compound; space group; system; method; remark; result; measured
Ba₂F₂OSe₂V₂; I4/mmm; -; DFT-r2SCAN; -; "energy above the convex hull 2 meV/atom; atomisation energy per atom 5.23 eV atom⁻¹; D_calc 5.69 g/cm³"; -
Au₂ClN₃Sr₆; P3̄m1; -; DFT-r2SCAN; -; "mean Bader effective charge QB of Sr 1.41 e; mean Bader effective charge QB of Au -0.86 e; mean Bader effective charge QB of N -1.96 e; mean Bader effective charge QB of Cl -0.87 e"; -
interface between Sc₀.₆B₀.₄O₁.₅ and 4H-SiC; -; -; dielectric-dependent PBE0; a learned potential made the glass; calculated Eg (insulator) 7.00 eV; -
CoRhY₂; Amm2; -; DFT-r2SCAN; -; "average Bader volume of Y 16.7 Å^3; average Bader volume of Co 23.6 Å^3; average Bader volume of Rh 28.0 Å^3"; -
NaCl-type calcium monotelluride; -; geometry optimized at the r²SCAN+rVV10 level; DFT-HSE06; -; calculated band gap Eg 2.29 eV; optical gap = 4.1 eV
CsPdCl3; Ibam; -; r2SCAN+rVV10 shifted to the HSE06 gap; -; "n∞ 1.86; high-frequency dielectric constant ε∞ 3.44; n(589 nm) 1.91; birefringence in the long-wavelength limit 0.338; birefringence (λ = 589 nm) 0.402; Abbe value 18"; -
beta-gallium sesquioxide; C2/m; complex formed by substitutional Cl on the O site and substitutional N on the O site; DFT-r2SCAN; Cl_O–N_O(+4) may not be converged; metastable (4+/3+) level relative to the valence band maximum 0.19 eV; -
low-temperature lithium orthoarsenate; -; -; DFT-r2SCAN; -; "mean Bader effective charge QB of Li 0.90 e; mean Bader effective charge QB of As 2.81 e; mean Bader effective charge QB of O -1.38 e"; -
ZnO (112̄0) covered by Ni (001); -; -; r2SCAN+rVV10; -; interfacial distance 1.77 Å; -
Sc5MgIn3; P63/mcm; wavelength: 633, thickness: 10; DFT-PBEsol; -; "b* component in CIE L*a*b* color space -1; chroma C* 1; integrated solar absorptance A_sol of an optically flat surface 46 %; T_vis (daylight, 10 nm thick film) 30 %; width of the energy window where the principal components of Re ε differ in sign 0.00 eV; reflectivity difference ΔR between polarisations at λ = 633 nm 1 points"; -
AlNb₅W₄; P4/mmm; (101) surface plane, t_film = 6.4 Å; DFT-HSE06; doubtful: it includes the strain energy of another functional's geometry; surface energy σ 3.30 J m-2; -
InTe (111) (Fm3̄m)/CoSi₂ (111) (Fm3̄m) interface; -; -; r2SCAN+rVV10; -; "work of interfacial separation 1.41 J m-2; minimum interfacial distance 2.55 Å; contact potential difference Φ(InTe) − Φ(CoSi₂) -1.10 eV"; -
WO3; P212121; at 600 K; DFT-r2SCAN; -; "intragrain lattice thermal conductivity along a for a grain size of 100 nm 4.0 W m⁻¹ K⁻¹; phonon thermal conductivity in the b direction inside one 100 nm grain 4.8 W m⁻¹ K⁻¹; κL along c in a single 100 nm grain 2.7 W m⁻¹ K⁻¹"; -
Fe₁₀Mn₄O₂₁; C2/c; -; r2SCAN+U; -; "D_calc 5.20 g/cm³; E_compound − E_competing phases 24 meV/atom"; -
Hf₄N₄Zr; I4/m; -1.5% (001) biaxial strain; DFT-PBEsol; -; V/N 12.5 Å^3/atom; -
BaCaS2; P63/mmc; (11-20) surface, 4.2 Å film; DFT (LDA); -; surface ionization energy 3.94 eV; -
C15 Co₂Zr; Fd3̄m; -; DFT-r2SCAN; -; "average Bader volume of Zr 13.7 Å^3; average Bader volume of Co 14.1 Å^3"; -
ordered CdS₀.₂₅Te₀.₇₅; P3m1; -; DFT-PBEsol; -; V/N 31.7 Å^3/atom; -
Cl₂CoH₂MgO₂; P3m1; -; DFT-HSE06; -; maximum absolute site-projected moment within Co spheres 2.62 μB; -
CsCeCuS3; Cmcm; at 600 K; r2SCAN+rVV10; -; "median group velocity of heat-carrying phonons along the direction of lowest thermal conductivity 1.4 km/s; median phonon scattering time for heat-carrying modes in the direction of poorest heat conduction 8.0 ps"; -
amorphous HfO₂-SrO-La₂O₃ (27.8 mol% SrO and 11.1 mol% La₂O₃, balance HfO₂); -; -; r2SCAN+rVV10; a learned potential made the glass; "material density 7.403 g/cm³; Young's modulus of elasticity 94.225 GPa; avg. CN of cations 6.333; average bond length d_avg 2.296 Å; energy of formation -3.650 eV atom⁻¹"; -
RaFeO3; R3m; -; r2SCAN+U; -; V/N 13.9 Å^3/atom; -
LiSO3F; C2/m; +1.5% biaxial strain in the (001) plane, other dimensions held; r2SCAN+D3(BJ); -; "elastic strain energy 0.999 meV/atom; ⟨σ∥⟩ (tension positive) 0.843 GPa"; -
As₆Hf₄PbSn; I4̄2m; -0.8% (100) biaxial strain; DFT-r2SCAN; -; lowest Γ-point phonon frequency excluding acoustic modes (imaginary reported as negative) 45.10 cm-1; -
Hf₂NTa; Cmmm; -; DFT-r2SCAN; -; enthalpy of formation -0.85 eV atom⁻¹; -
chalcopyrite silver selenogallate; I4̄2d; P = 4 GPa; DFT-r2SCAN; -; calculated Eg (direct) 0.987 eV; AgGaSe2 (I-42d) at ambient pressure: band gap = 1.8 eV (powder, optical band gap)
BrNpSe; Pmmn; -; r2SCAN+rVV10; -; net spin moment 0.00 μB/atom; -
Pt2Se3; R-3m; -; DFT-r2SCAN; -; near-Fermi-level density of states (DOS, window half-width ≈ 0.2 eV) 0.485 states/eV per atom; -
CoGe (cobalt monogermanide); Pnma; -2% (010) biaxial strain; DFT-PBEsol; -; lowest Γ-point phonon frequency excluding acoustic modes (imaginary reported as negative) 107.7 cm-1; -
V2NiGa; Immm; -; DFT-r2SCAN; -; net spin moment 0.00 μB/atom; -
maricite-type sodium iron(II) phosphate; -; -; r2SCAN+U; -; "AFM ordering temperature (TN) 24 K; magnetic transition temperature (MFA) 37 K; θCW -53 K; magnon bandwidth W 5.5 meV; maximum magnon velocity 1.8 km/s"; Néel temperature = 50 K (olivine, specific heat)
ordered In₀.₅Ga₀.₅SeI; Cm; +0.75% (010) biaxial strain; DFT (LDA); -; V/N 31.5 Å^3/atom; -